First-principles data

## AsFe2Mg [#63]
r²SCAN results
volume per atom: 16 Å^3/atom

## CuFeMnNi [#47], constrained to the FeMnPdNi lattice
GGA-PBE results
D(E) averaged from about 0.2 eV below to about 0.2 eV above E_F: 1.074 states/eV per atom
average electron speed at the Fermi level: 2.764 10⁵ m/s
spin polarisation of the electronic states near the Fermi level: -69.15 %
highest spin magnetic moment among all atomic sites: 3.460 μ_B

## Cl6Li2Sn [#162]
time-dependent LDA results
TDDFT principal electron energy-loss peak position: 20.3 eV

## BiTe3Tl3 [#160]
r2SCAN+rVV10 results
shear modulus μ: 6 GPa
Young's modulus E: 16 GPa

## Nb5S8 [C2/m], sheet, 2 layers
PBE+D3(BJ) results
cleaving energy: 0.7 J/m²

## P2S3Zn [#2]
an independent-particle absorption spectrum (r2SCAN+rVV10, shifted to HSE06's gap) results
birefringence at a wavelength of 589 nm: 0.434
589 nm refractive index: 2.62
computed offset of the absorption edge above E_g: 0.07 eV

## NaCl-type yttrium antimonide
RPBE results
volume per atom: 31 Å^3/atom
measured: volume = 29.28 Å³/atom (diffraction)

## rock salt lithium chloride
GGA-PBEsol results
B_0: 35 GPa
measured: bulk modulus = 29.8 GPa (rocksalt, 293 K)

## MgMn2As2 [P42/nmc]
r2SCAN+rVV10 results
maximum on-site magnetic moment: 3.95 μ_B
μ_0M_s: 0.00 T
E(lowest non-FM order) − E(FM): -443 meV per magnetic atom

## AgBiSn3Te5 [#160], temperature: 600
self-consistent phonons (a learned potential corrected by r2SCAN+rVV10, on DFT's structure as the potential relaxed it when warm) results
static ω_min in the supercell (SCPH, r2SCAN-corrected ML potential, T = 600 K): 10 1/cm
static frequency of the softest cell-doubling mode at 600 K (SCPH, r2SCAN-corrected potential): 10 1/cm
lowest static optical phonon frequency at Γ (SCPH, r²SCAN-corrected potential, 600 K): 28 1/cm
static frequency of the lowest zone-center optical phonon, if polar, at 600 K (SCPH, r2SCAN-corrected potential): 28 1/cm
anharmonicity measure σ at 600 K from SCPH with an r2SCAN+rVV10-corrected potential: 0.49
vibrational contribution to the free energy at 600 K by SCPH with an interatomic potential corrected to the r2SCAN level: -268.3 meV/atom

## AlGa5N6 [#156], -1.2% isotropic strain within the (10-10) plane
r²SCAN results
lowest optical phonon frequency at Γ (imaginary shown as negative): 80.34 1/cm
average high-frequency dielectric constant: 5.128
n_∞ (orientational average): 2.264

## Au3Al4 [I4/mmm]
r²SCAN results
total magnetic moment per atom: 0.0 μB per atom

## LaO6SbSn [#149]
r²SCAN results
formation energy per atom: -2.4 eV per atom

## LiF (lithium fluoride) [#225], uniaxial strain ε = +1% along [001]
GGA-PBEsol results
remark: without LO-TO splitting
highest-frequency Γ mode without LO–TO splitting: 323 1/cm
measured: unstrained LiF (Fm-3m): highest zone-centre phonon = 305.2 cm⁻¹

## InOSc3 [#221]
phonons alone in PBEsol, at 300 K results
electron mean free path at 300 K: 5.8 nm

## F6LiRb2Y [#225]
HSE results
computed band gap E_g: 9.3 eV

## AlBP2 [#156]
GGA-PBEsol results
elastic Debye temperature θ_D: 687.6 K

## ThTe3 (thorium tritelluride) [#11]
r2SCAN+rVV10 results
crystallographic density D_x: 7.15 g/cm³
formation energy with respect to competing phases: -24 meV/atom
cohesive energy: 4.61 eV per atom
measured: density = 7.44 g/cm³ (monoclinic, X-ray)

## CuIr [#123]
vdW-DF-cx results
D(E) averaged from about 0.2 eV below to about 0.2 eV above E_F: 1.531 states/eV per atom
polarization-averaged intraband plasma energy: 7.516 eV
in-plane Drude plasma frequency: 8.117 eV
intraband plasma frequency ω_p (E ∥ c): 6.139 eV
directionally averaged resistivity–mean free path product: 4.395 10⁻¹⁶ Ω m²
basal-plane ρλ: 4.010 10⁻¹⁶ Ω m²

## ZrBr (zirconium monobromide) [#166]
r2SCAN+rVV10 results
E_exf: 17.4 meV/Å²
isolated-layer ionization energy IE (work function if metallic): 3.51 eV
areal magnetization of an isolated monolayer: 0 μB per nm²
computed band gap increase from bulk to freestanding monolayer: 0.00 eV
ΔE_vac across an isolated layer: 0.00 eV

## rock salt zirconium monophosphide
r²SCAN results
crystallographic density D_x: 5.48 g/cm³
formation energy with respect to competing phases: 47 meV/atom
cohesive energy: 6.05 eV per atom
density of states at the Fermi level: 0.46 per eV per atom
measured: density = 5.43 g/cm³ (α, X-ray)

## spinel FeMn2O4 [#141]
r2SCAN+U results
crystallographic density D_x: 4.96 g/cm³
formation energy with respect to competing phases: 43 meV/atom
density of states at the Fermi level: 0.52 per eV per atom

## YPtAs [F-43m], on the lattice of YPtSb
PBE0 results
remark: doubtful: the run may have ended in a false, metastable or unconverged electronic or spin state
computed direct band gap: 0.502 eV

## F6LiRbSi [#156]
r²SCAN results
formation energy per atom: -3.3 eV per atom

## BaCuP [#194]
r²SCAN results
crystallographic density D_x: 5.50 g/cm³
formation energy with respect to competing phases: -62 meV/atom
cohesive energy: 3.99 eV per atom
density of states at the Fermi level: 0.11 per eV per atom

## Li3Mg2Ru10Si5 [I4/mmm]
r²SCAN results
crystallographic density D_x: 8.14 g/cm³
cohesive energy: 5.06 eV per atom
density of states at the Fermi level: 0.86 per eV per atom

## PSn3Zr5 [#193]
r²SCAN results
crystallographic density D_x: 7.35 g/cm³
formation energy with respect to competing phases: -72 meV/atom
cohesive energy: 5.55 eV per atom
density of states at the Fermi level: 0.42 per eV per atom

## Cs2HfF6 (cesium hexafluorohafnate) [#164]
GGA-PBE results
formation energy per atom: -3.5 eV per atom

## zinc blende indium(III) phosphide
GGA-PBEsol results
computed band gap E_g: 0.6 eV
measured: band gap = 1.35 eV (sphalerite, at Γ)

## CuF2O2Sr2 [#64]
r²SCAN results
formation energy per atom: -2.9 eV per atom

## titania-II [#60]
r²SCAN results
crystallographic density D_x: 4.33 g/cm³
formation energy with respect to competing phases: 8 meV/atom
cohesive energy: 6.76 eV per atom
measured: density = 4.329 g/cm³ (TiO2 II (α-PbO2 type)); TiO2 (phase not stated): cohesive energy = 1913 kJ/mol (enthalpy of atomisation at 298.15 K)

## Fe8H [I-4m2]
r²SCAN results
total magnetic moment per atom: 2.3 μB per atom